Crystal; Space group; Case; Functional; Result; measured
Bi8 Te3; #166; -; r2SCAN+rVV10; "isochoric heat capacity C_V at T = 50 K 184 J/(mol K); isochoric heat capacity C_V at T = 100 K 245 J/(mol K); isochoric heat capacity C_V at T = 200 K 266 J/(mol K); isochoric heat capacity C_V at T = 298 K 271 J/(mol K); isochoric heat capacity C_V at T = 600 K 274 J/(mol K); isochoric heat capacity C_V at T = 1000 K 274 J/(mol K)"; -
Ni1 Pt1 Ru2; #25; -; DFT-r2SCAN; "E above hull 90 meV atom⁻¹; atomization energy per atom 5.71 eV/atom; total DOS at the Fermi energy 0.90 per eV per atom; band-structure Sommerfeld coefficient γ_band 8.48 mJ/(mol K²); mass density 14.26 g/cm^3; energy of formation including the spin-orbit interaction 0.025 eV/atom"; -
Cu1 Ni2 Zn4; #139; -; DFT-r2SCAN; "E above hull 55 meV atom⁻¹; atomization energy per atom 2.87 eV/atom; total DOS at the Fermi energy 0.35 per eV per atom; band-structure Sommerfeld coefficient γ_band 5.74 mJ/(mol K²); mass density 8.00 g/cm^3"; -
Al1 Fe2 Y2; #71; -; DFT-r2SCAN; "E above hull 109 meV atom⁻¹; atomization energy per atom 4.33 eV/atom; total DOS at the Fermi energy 0.68 per eV per atom; band-structure Sommerfeld coefficient γ_band 8.05 mJ/(mol K²); mass density 5.24 g/cm^3"; -
CeHf3O8; P1; -; DFT-r2SCAN; "V(300 K) 11.92 A^3/atom; density at 300 K 9.33 g/cm^3; B_static 211 GPa; inverse compressibility at 0 K 202 GPa; inverse compressibility at 300 K 196 GPa; Cp at 300 K 236 J/(mol K)"; -
Al2 Ge1 O1; #122; -; DFT-r2SCAN; "E above hull 376 meV atom⁻¹; atomization energy per atom 4.48 eV/atom; total DOS at the Fermi energy 0.05 per eV per atom; band-structure Sommerfeld coefficient γ_band 0.52 mJ/(mol K²); mass density 3.76 g/cm^3"; -
Ba2 Ca1 Cu3 O6; #123; -; DFT-r2SCAN; "E above hull 26 meV atom⁻¹; atomization energy per atom 4.79 eV/atom; total DOS at the Fermi energy 0.43 per eV per atom; band-structure Sommerfeld coefficient γ_band 12.4 mJ/(mol K²); mass density 5.63 g/cm^3"; -
Ti5Zn2In; I4/mmm; -; DFT-r2SCAN; "E above hull 15 meV atom⁻¹; atomization energy per atom 3.81 eV/atom; total DOS at the Fermi energy 0.57 per eV per atom; band-structure Sommerfeld coefficient γ_band 10.72 mJ/(mol K²); mass density 5.98 g/cm^3"; -
Ba1 Ga2 Ni3; #191; -; DFT-r2SCAN; "E above hull 72 meV atom⁻¹; atomization energy per atom 3.90 eV/atom; total DOS at the Fermi energy 0.34 per eV per atom; band-structure Sommerfeld coefficient γ_band 4.86 mJ/(mol K²); mass density 7.58 g/cm^3"; -
Na2Cu3Ge4O12; P-1; -; DFT-r2SCAN; "vib. entropy (50 K) 32 J/(mol K); vib. entropy (100 K) 113 J/(mol K); vib. entropy (200 K) 284 J/(mol K); vib. entropy (298 K) 426 J/(mol K); vib. entropy (600 K) 735 J/(mol K); vib. entropy (1000 K) 989 J/(mol K)"; -
(110) Al1 Au1 Nb1 surface; #107; 8.4 Å film; PBEsol+DMFT; γ_el 5.952 mJ/(mol K²); -
Co2 Mn1 Pt8; #12; on the lattice of MnCo2Ni8; PBEsol+DMFT; γ_el 62.65 mJ/(mol K²); -
defect chalcopyrite ZnGa2Te4; I-4; -; r2SCAN+rVV10; "vib. entropy (50 K) 49.0 J/(mol K); vib. entropy (100 K) 120.4 J/(mol K); vib. entropy (200 K) 221.9 J/(mol K); vib. entropy (298 K) 287.7 J/(mol K); vib. entropy (600 K) 407.4 J/(mol K); vib. entropy (1000 K) 496.3 J/(mol K)"; -
Ca3 La1 Mg8; #160; -; DFT-r2SCAN; "E above hull 4 meV atom⁻¹; atomization energy per atom 2.12 eV/atom; total DOS at the Fermi energy 0.66 per eV per atom; band-structure Sommerfeld coefficient γ_band 18.6 mJ/(mol K²); mass density 2.22 g/cm^3"; -
Y2NiBi4; P-4m2; -; PET-MAD, harmonic, at constant volume, on a structure that the potential relaxed and DFT didn't; lattice specific heat C_v at 298 K (harmonic phonons, ML potential) 170.8 J/(mol K); -
Sb1 Ti2; #194; -; PBEsol+DMFT; γ_el 15.975 mJ/(mol K²); -
Ba1 Cu1 S4 Sn2; #63; -; DFT-r2SCAN; "E above hull 76 meV atom⁻¹; atomization energy per atom 3.94 eV/atom; total DOS at the Fermi energy 0.28 per eV per atom; band-structure Sommerfeld coefficient γ_band 5.20 mJ/(mol K²); mass density 4.99 g/cm^3; energy of formation including the spin-orbit interaction -0.903 eV/atom"; -
(100) Ge6 Mo1 V1 W1 surface; #42; 4.6 Å film; PBEsol+DMFT; γ_el 14.895 mJ/(mol K²); -
CrZr3Se8; R-3m; -; r2SCAN+rVV10; "E above hull 72 meV atom⁻¹; atomization energy per atom 4.90 eV/atom; total DOS at the Fermi energy 0.37 per eV per atom; band-structure Sommerfeld coefficient γ_band 10.4 mJ/(mol K²); mass density 5.31 g/cm^3"; -
Hf1 S8 Ta2 V1; #10; -; PBEsol+DMFT; γ_el 47.99 mJ/(mol K²); -
Nb2 S4 V1; #12; -; DFT-r2SCAN; "E above hull 33 meV atom⁻¹; atomization energy per atom 5.52 eV/atom; total DOS at the Fermi energy 0.25 per eV per atom; band-structure Sommerfeld coefficient γ_band 4.13 mJ/(mol K²); mass density 4.98 g/cm^3"; -
Cu9 Mg2 Y1; #194; -; DFT-r2SCAN; "E above hull 0.0 meV atom⁻¹; atomization energy per atom 3.72 eV/atom; total DOS at the Fermi energy 0.39 per eV per atom; band-structure Sommerfeld coefficient γ_band 10.9 mJ/(mol K²); mass density 6.89 g/cm^3"; Sommerfeld coefficient = 15 mJ/(mol K²) (roughly, below 9 K, from the specific heat, on a single crystal)
Ge2 O1 Sc2 Sr2; #139; -; DFT-r2SCAN; "E above hull 0.0 meV atom⁻¹; atomization energy per atom 4.77 eV/atom; total DOS at the Fermi energy 0.05 per eV per atom; band-structure Sommerfeld coefficient γ_band 0.77 mJ/(mol K²); mass density 4.48 g/cm^3"; -
In1 S3 Y1; #19; element: In; r2SCAN, harmonic; "ω_upper/ω_lower of the lowest phonon gap (r2SCAN, 1 if none) 1; DFT-r2SCAN zero point energy 34.6 meV atom⁻¹; r2SCAN phonon entropy S_ph(298 K) 161.0 J/(mol K); centroid of the In-projected phonon DOS calculated with r2SCAN 118 cm^-1; r²SCAN average force constant of indium 122 N/m; one-dimensional root-mean-square displacement of indium at 0 K from r2SCAN 0.0405 Å"; -